Calculated properties

compound; space group; case; measured; functional; remark; result
LiNbO3-type LiTaO3; -; -; bulk modulus = 126.36 GPa (trigonal, 298 K, Hill average of measured adiabatic single-crystal elastic constants); PET-OMAD-S (machine-learned potential); -; bulk modulus B_0 128 GPa
rhombohedral GaBAs2; R3m; +1.6% biaxial strain in the (0001) plane; -; GLLB-SC; -; calculated electronic band gap 0.43 eV
hexagonal CsMnCl3; P6_3/mmc; -; -; r2SCAN+U; -; calculated smallest direct band-gap energy E_g,dir 4.61 eV
trigonal Ba4PtGa2; P-3m1; wavelength: 633, thickness: 10; -; r2SCAN, from the optical spectrum; -; plasma frequency of the Drude term 1.99 eV
1T-SiTe2; -; -; -; r2SCAN+rVV10; -; volume per atom 27.9 A^3/atom
cubic ordered Cs0.25K0.75Cl; Pm-3m; -; -; DFT-PBE; -; static dielectric constant 7.0
BiSbSe2Te; -; atomically thin sheet, two layers, turned 180°, Se over Te; -; PBEsol+D3; doubtful: it includes the strain energy of another functional's geometry; interlayer binding energy of the bilayer 0.418 J/m^2
N2S5O4Cl4; C2; -; -; r2SCAN+D4; -; calculated smallest direct band-gap energy E_g,dir 1.63 eV
(100) monoclinic Na2BiSbO4 surface; C2; 14.7 Å film; -; PBE+D3; -; conduction band minimum below the vacuum level 4.01 eV
ScGaN2; P3m1; +2% biaxial strain in the (0001) plane; -; MACE-MPA-0 (machine-learned potential); -; volume per atom 13.4 A^3/atom
monoclinic CsAlS2; C2/c; -; -; r2SCAN+rVV10; -; formation enthalpy -1.56 eV per atom
tetragonal TiRhCoAl; P4mm; -; -; PET-OMat-S (machine-learned potential); -; "G_VRH 68.00 GPa; modulus of elasticity (Hill average) 180.2 GPa; elastic constant C11 239.2 GPa; elastic constant C12 134.7 GPa; elastic constant C13 144.7 GPa; elastic constant C33 216.3 GPa"
BiGaN2; P-4m2; -; -; PET-MAD-S 1.6 (machine-learned potential); -; formation enthalpy 0.36 eV per atom
cubic perovskite CsCdF3; Pm-3m; Ba substituting for Cs, 1 in 8; -; DFT-PBE; -; substitution energy -1.41 eV
MoReB2; I41md; -; -; DFT (r2SCAN); -; formation enthalpy -0.30 eV per atom
hexagonal NaBaSb; P6_3/mmc; -; -; r2SCAN+rVV10; -; total magnetic moment per atom 0.00 Bohr magnetons per atom
orthorhombic Cs2PdCl4; Immm; -; Cs2PdCl4 (tetragonal, P4/mmm): density = 3.39 g/cm³; HSEsol; -; "calculated smallest direct band-gap energy E_g,dir 3.60 eV; density ρ 2.75 g/cm3"
Ba3Cr2O8; C2; transition: Curie; Ba3Cr2O8 (R-3m): Curie-Weiss temperature = -6.6 K (by magnetic susceptibility, on a polycrystal); r2SCAN fit to orders; -; "Weiss temperature θ from a fit to spin-configuration energies 35 K; spin-wave bandwidth (total-energy mapping method) 31 meV; spin stiffness D (fit to magnetic orderings) 65 meV Å²"
defect chalcopyrite CdGa2S4; I-4; at 6 GPa; CdGa2S4 (I-4) at ambient pressure: hole mass = 0.59 m_e (single crystal, 10 K, analysis of measured exciton spectra); DFT (LDA); -; harmonic average of the effective mass of holes over crystal directions 0.356 m₀
tetragonal CdGaAlS4; I-4; -; -; r2SCANh; -; "calculated smallest direct band-gap energy E_g,dir 3.63 eV; density ρ 3.53 g/cm3; formation energy with respect to competing phases 1 meV/atom"
cubic SrPd3B; Pm-3m; -; -; DFT-PBE; -; total magnetic moment per atom 0.00 Bohr magnetons per atom
monoclinic Ge(SH)2; P2_1; -; -; DFT (r2SCAN); -; "density ρ 2.21 g/cm3; formation energy with respect to competing phases 53 meV/atom; cohesive energy (E_coh) 3.08 eV per atom"
rhombohedral CdPtF6; R-3; -; -; PET-OMAD-S (machine-learned potential); -; "G_VRH 14.55 GPa; modulus of elasticity (Hill average) 37.20 GPa; elastic constant C11 41.33 GPa; elastic constant C12 10.06 GPa; elastic constant C13 27.90 GPa; elastic constant C33 59.89 GPa"
WC-type MoC; -; -0.75% uniaxial strain along [11-20]; -; DFT (LDA); -; "mean density of states in a window of roughly ±0.2 eV centred on E_F 0.208 states/eV per atom; average v_F 5.767 10⁵ m/s"